YCBr (C2/m) by r²SCAN+rVV10 -> theoretical band gap E_g 0.00 eV [measured: band gap 0 eV (a metal, no gap)]
CaAl3GeS5 (P-3m1) by HSE06 -> theoretical min. direct gap 1.03 eV
MgTiSe3 (R-3) by PBE -> bulk modulus B 59 GPa
TaNi3B4 (P6_3/m) by PBE -> ρ 9.17 g/cm^3, decomposition energy (negative if stable) 61 meV/atom, atomisation energy per atom 6.31 eV atom⁻¹, density of states at the Fermi level 0.56 per eV per atom
NaVSi2O6 (C2/c) by r²SCAN+U -> theoretical band gap after complete Na removal 1.03 eV
Ba2Bi2O5 (Pbam) by HSE06 -> theoretical min. direct gap 1.74 eV
fcc hafnium by r²SCAN -> mean atomic volume 22.6 Å³/atom [measured: Hf (P63/mmc): volume 22.38 Å³/atom (diffraction)]
TaCrGe (P4/nmm) by r²SCAN -> ρ 11.06 g/cm^3, atomisation energy per atom 5.32 eV atom⁻¹, density of states at the Fermi level 0.50 per eV per atom
CaCo2B2 (I4/mmm) by r²SCAN -> ρ 4.82 g/cm^3, atomisation energy per atom 5.13 eV atom⁻¹, density of states at the Fermi level 0.16 per eV per atom
NiAs-type PtSn, P = 2 GPa by PBEsol -> lattice parameter a 4.104 Å, lattice parameter c 5.425 Å, ρ 13.17 g/cm^3, mean nearest-neighbour distance 2.721 Å, distance from platinum to the closest atom in its first coordination shell 2.712 Å, longest Pt–X distance (X = first-shell neighbor) 2.730 Å [measured: PtSn (NiAs type (B8), P63/mmc) at ambient pressure: a = 4.111, c = 5.439 Å (X-ray diffraction); PtSn (niggliite, nickeline group, P63/mmc) at ambient pressure: density 13.18 g/cm³]
KNaHF (R3m) by the Bethe-Salpeter equation (on r²SCAN's bands) -> lowest singlet exciton binding energy from the Bethe–Salpeter equation 2.057 eV, energy of the first bright exciton relative to the lowest singlet exciton 0.000 meV, energy of the first non-dark singlet exciton relative to the lowest singlet 0.000 meV, total oscillator strength density of the lowest-lying bright exciton 8.68 per nm³, oscillator strength f of the lowest-energy bright exciton, maximized over light polarization 13.0 per nm³, exciton singlet–triplet splitting 545.4 meV
ZrNbB4 (Immm) by PBEsol -> ρ 6.604 g/cm^3, mean nearest-neighbour distance 2.021 Å, lattice parameter a 3.126 Å, unit-cell edge length b 5.405 Å, lattice parameter c 6.766 Å, mean separation ⟨d⟩ between zirconium and its 12 closest neighbors 2.474 Å